First-principles data

With HSE06, we obtain for RbCuFeF7 (space group Amm2, orthorhombic) a bandgap calculated with the HSE06 hybrid functional of 3.10 eV. With HSE06, we obtain for Sr3MnNb2O9 (space group P-3m1, trigonal) a bandgap calculated with the HSE06 hybrid functional of 2.36 eV. Calculations on Li11Ni4Te3O19 (space group P1, triclinic) with HSE06 yield a bandgap calculated with the HSE06 hybrid functional of 2.53 eV. Calculations on MnFeF5 (space group C2) with HSE06 yield a bandgap calculated with the HSE06 hybrid functional of 2.64 eV. With HSE06, we obtain for Li3Ni4F18 (space group R3) a bandgap calculated with the HSE06 hybrid functional of 0.00 eV. With HSE06, we obtain for ilmenite-type TiSnO3 a bandgap calculated with the HSE06 hybrid functional of 1.96 eV. In the lab, TiSnO3 (R-3) shows a band gap of 1.82 eV (powder, diffuse reflectance). With HSE06, we obtain for Ra2Cu3O4Br2 (space group I4/mmm, tetragonal) a bandgap calculated with the HSE06 hybrid functional of 1.79 eV.